Calculated properties

[DFT (r2SCAN)] TlCr(SeO4)2 [P-3]: magnitude of the Cr spin magnetic moment with spin-orbit coupling = 2.41 Bohr magnetons
[DFT (r2SCAN)] Zn3Se2S [Cc]: net spin moment = 0.00 μB per atom
[hybrid DFT (HSE06)] TaMo4ReS12 [P-6]: theoretical electronic band gap Eg with SOC included = 1.07 eV
[r2SCAN with HSE06 band edges] M-type HoTaO4, substitutional Co on the Ta site, at the allowed chemical potentials that minimize its formation energy: E_f(q = -3, EF = E_VBM) = 9.96 eV, E_f(q = -4, EF = E_VBM) = 15.74 eV
[r2SCAN+rVV10] C13H22O [P-1]: density of states effective mass for electrons = 5.9 m_0, conduction band effective density of states Nc at 300 K = 3.6e+20 cm^-3, energy separation to the next conduction band = 0.00 eV, hole density-of-states effective mass = 20 m_0, 300 K effective density of valence-band states NV = 2.2e+21 cm^-3, energy offset between the first and second valence bands = 0.01 eV
[DFT (r2SCAN)] α-KErW2O8: E_f = -2.79 eV per atom
[r2SCAN+rVV10] BaMgSbF [P4/nmm]: theoretical band gap Eg = 1.54 eV
[DFT (r2SCAN)] Ni6ZnAl [P4/mmm]: shear modulus G = 89.3 GPa, Young's modulus E = 233 GPa, lateral contraction ratio ν = 0.30, D_calc = 8.39 g/cc, hydrostatic bulk modulus = 198 GPa, AU = 1.7
[r2SCAN+rVV10] K2TeBr4 [I4/mmm]: 3p orbital population per K atom (occupied states) = 6.0, occupied K 3p band center relative to the valence band maximum = -13.29 eV, 5s orbital population per Te atom (occupied states) = 2.0, occupied Te 5s band center relative to the valence band maximum = -10.27 eV, 5p orbital population per Te atom (occupied states) = 3.6, occupied Te 5p band center relative to the valence band maximum = -2.57 eV
[DFT (r2SCAN)] PdSi3P2 [P1]: shear modulus G = 77.4 GPa, Young's modulus E = 190 GPa, lateral contraction ratio ν = 0.23, D_calc = 4.07 g/cc, hydrostatic bulk modulus = 116 GPa, AU = 0.89
[DFT (r2SCAN)] Ti5Fe3 [P4/mmm]: shear modulus G = 83 GPa, Young's modulus E = 212 GPa
[DFT (r2SCAN)] CaNiIn2 [Cmcm]: Ca a-axis RMS displacement at 298 K = 0.106 Å, root-mean-square displacement of calcium atoms along b at 298 K = 0.099 Å, rms displacement of Ca along c at 298 K = 0.106 Å, Ni a-axis RMS displacement at 298 K = 0.091 Å, root-mean-square displacement of nickel atoms along b at 298 K = 0.100 Å, rms displacement of Ni along c at 298 K = 0.092 Å
[r2SCAN+U] RbNa2CrO4 [I-42m]: E_f = -1.98 eV per atom
[revPBE+D3] NaAsSe2 [Pbca] (remark: it relaxed far from the starting structure): volume = 23.6 Å³/atom [measured: volume 26.13 Å³/atom (diffraction)]
[DFT (r2SCAN)] CaIrAs [P2_13], Mössbauer signal from 193Ir nuclei: isomer shift (IS) at the Ir site relative to Ir metal = 0.64 mm/s
[r2SCAN with HSE06 band edges] Ag2CdSiS4 [Pmn2_1], substitutional Al on the Si site, at the allowed chemical potentials that minimize its formation energy (remark: further charges may be stable): E_f(q = +1, EF = E_VBM) = 1.64 eV, E_f(q = -1, EF = E_VBM) = 1.22 eV
[DFT-PBEsol] Cu2InAlSe4 [I-42m]: min. optical phonon freq. at Γ (imag. as negative) = 54.56 cm-1
[r2SCAN+rVV10] CuF2 [P4_122]: max. atomic moment = 0.72 Bohr magnetons, net magnetization = 0.00 T, energy advantage of parallel spin alignment over the best alternative arrangement = -87.1 meV per magnetic atom [measured: CuF2 (P21/c): ordered moment 0.75 μB (for Cu, at 1.9 K, by neutron diffraction, on a powder)]
[r2SCAN with HSE06 band edges] YWN3 [C2/c], N-on-W antisite defect: acceptor ionization energy (0/−1) = 1.23 eV, (0/−1) defect level below the bottom of the conduction band = 2.15 eV
[DFT (r2SCAN)] Sr7SiN6 [Pbcn]: c-axis hole effective mass = 4.3 m_0, hole eff. mass (a direction) = 12 m_0, hole effective mass along b = 16 m_0
[DFT (r2SCAN)] Y2AlSiC [P2_1/m]: electric field gradient (EFG) Vzz at aluminum nuclei = -3.92 ×10²¹ V/m², ηQ(Al) = 0.77, Al NQCC (absolute value) = 13.9 MHz, frequency of the uppermost Al NQR line = 3.82 MHz, electric field gradient (EFG) Vzz at silicon nuclei = -1.22 ×10²¹ V/m², ηQ(Si) = 0.36
[r2SCAN with HSE06 band edges] LuYO2(O2) [Cm], Lu vacancy (remark: further charges may be stable): ZPL position for electron capture by a center of charge -2 = 3.46 eV, Franck-Condon shift dFC for capture of an electron by a center of charge -2 = 1.27 eV, average vibrational quantum for electron capture by a centre of charge -2 = 90 meV, lower bound on the HR factor for electron capture at charge -2 = 14.2, classical ΔEb for nonradiative electron capture at charge -2 = 0.93 eV, free-to-bound emission peak (radiative electron capture, initial q = -2) = 2.18 eV
[first-order quasi-harmonic phonons in HSE06 (with r2SCAN's k-mesh correction)] TiO2-II [Pbcn]: quasi-harmonic atomic volume at 300 K (HSE06) = 10.21 Å³/atom, lattice thermal expansion coefficient (1/a)(da/dT) at 300 K using HSE06 = 6.2 10⁻⁶/K, b-axis CTE (HSE06, 300 K) = 5.0 10⁻⁶/K, HSE06 linear thermal expansivity parallel to c at T = 300 K = 8.8 10⁻⁶/K, fraction of the positive contribution to thermal expansion canceled by modes with negative Grüneisen parameters at 300 K (HSE06) = 1 %, maximum linear thermal expansion coefficient over all directions at 300 K (HSE06) = 8.8 10⁻⁶/K [measured: TiO2 (P42/mnm): volume 10.40 Å³/atom (diffraction); TiO2 (phase not stated): linear thermal expansion coefficient 6.8 10⁻⁶/K (single crystal, in the basal plane, average coefficient); TiO2 (rutile, P42/mnm): linear thermal expansion coefficient 9.19 10⁻⁶/K (along c, 313 K)]
[r2SCAN0] InAl4P2As3 [I-4m2], Ti substituting for In, 1 in 5: theoretical largest energy gap near the Fermi level = 2.886 eV, theoretical HOMO-LUMO energy gap ΔEHL = 2.886 eV, net spin magnetization integrated over the cell = 1 Bohr magnetons, maximum spin magnetic moment on a single atom = 0.929 Bohr magnetons
[r2SCAN+rVV10 shifted to the HSE06 gap] InIBr [C2]: direct absorption onset at α = 1 μm⁻¹ = 3.22 eV, theoretical absorption onset energy minus bandgap = 0.40 eV, direct absorption onset at α = 10 μm⁻¹ = 3.37 eV, direct absorption coefficient at 589 nm = 0.00 per μm, theoretical maximum power conversion efficiency of a 0.5 μm thick solar cell from direct absorption = 2.3 %
[MACE-MPA-0 (machine-learned potential)] fcc Cu: volume = 12.1 Å³/atom [measured: volume 11.50 Å³/atom (diffraction)]
[DFT (r2SCAN)] Ti2Zn3Ga [Pmm2]: Ti 3d PDOS at EF (states/eV/Ti atom) = 1.34, Zn 3d PDOS at EF (states/eV/Zn atom) = 0.016, Ga 4s PDOS at EF (states/eV/Ga atom) = 0.005, Ga 4p PDOS at EF (states/eV/Ga atom) = 0.10
[DFT (r2SCAN)] MnCuZn4 [P4/mmm]: mean Mn Bader volume = 13.1 Å3, mean Cu Bader volume = 12.7 Å3, mean Zn Bader volume = 13.9 Å3
[r2SCAN + spin-orbit coupling] ZnGe(PO4)2 [C2/m], electrons as charge carriers: (PF/τ)_max (300 K) = 2.8 ×10¹⁰ W/(m K² s), (PF/τ)_max (600 K) = 7.7 ×10¹⁰ W/(m K² s), (PF/τ)_max (900 K) = 14 ×10¹⁰ W/(m K² s)
[DD-PBE0] AgGaTe2 [I-42d], Ge substituting for Te, 1 in 16 (remark: doubtful: the k-points may have missed a band edge, or a crossing of bands): theoretical largest energy gap near the Fermi level = 0.613 eV, theoretical HOMO-LUMO energy gap ΔEHL = 0.613 eV [measured: undoped AgGaTe2 (I-42d): band gap 1.32 eV]
[hybrid DFT (HSE06)] Y2Hf2O5Se2 [I4/mmm], Hf-on-Y antisite defect (remark: further charges may be stable): (+1/0) defect level above the top of the valence band = 2.66 eV, donor ionization energy (+1/0) = 0.44 eV
[r2SCAN+rVV10 shifted to the HSE06 gap] KMgPuCl6 [P-31c]: ordinary-ray index of refraction at a wavelength of 589 nm = 1.65, index of refraction along c at a wavelength of 589 nm = 1.61